Computed values

formula, symmetry, theory, remark, ΔEf [eV/atom], expt.
SrSb2, P21/m, r2SCANh, -, -0.83, -
Ir2YbSi2, I4/mmm, r²SCAN, -, -1.11, -
Tl4ICl3, Cm, rVV10, -, -1.06, -
CsPrMo2O8, Pccm, r²SCAN, -, -2.61, -
CdRh2O4, Fd-3m, r²SCAN, -, -1.05, -
D022 VAl3, I4/mmm, RPA@PBEsol, doubtful: it includes the strain energy of another functional's geometry, -0.30, "formation enthalpy = -111 kJ/mol (at 298 K, by calorimetry)"
In3AuO6, C2/m, r2SCAN+rVV10, -, -1.18, -
AuPd3B, Pm-3m, r²SCAN, -, -0.14, -
Rb2SeO4, Pnma, r²SCAN, -, -1.55, formation enthalpy = -1114.2 kJ/mol (298 K)
AlNb2ZrB8, P6/mmm, r²SCAN, -, -0.64, -
PdHfMg, P4/nmm, SevenNet-l3i5 (machine-learned potential), -, -0.53, -
Ti2CB, P-3m1, SevenNet-0 (machine-learned potential), -, -0.67, -
K2S2, Cmce, r2SCAN+rVV10, -, -1.10, K2S2 (P-62m): formation enthalpy = -432.2 kJ/mol (298 K)
GaAl2WHf2, C2/m, PET-OMat-S (machine-learned potential), -, -0.34, -
VTi4Ge3, I4/mcm, r²SCAN, -, -0.69, -
AuNaLi2O, P4/mmm, GGA-PBEsol, -, -1.00, -
Pb4AgBa, Cmcm, r²SCAN, -, -0.29, -
Rh3CaB2, P6/mmm, r²SCAN, -, -0.69, -
Y2MgSe4, I-4, GGA-PBEsol, -, -1.40, -
In2ZnTi2Zr, I4/mmm, GGA-PBEsol, -, -0.25, -
SnZn2Sb2, I4cm, r2SCAN+rVV10, -, 0.04, -
Ta6CSb, R-3, HSE, -, -0.17, -
CsGeI3, R3m, "r2SCAN+rVV10, corrected for spin-orbit coupling", -, -0.92, -
Nb2Hf3N5, C2/m, PET-OMAD-S (machine-learned potential), -, -1.65, -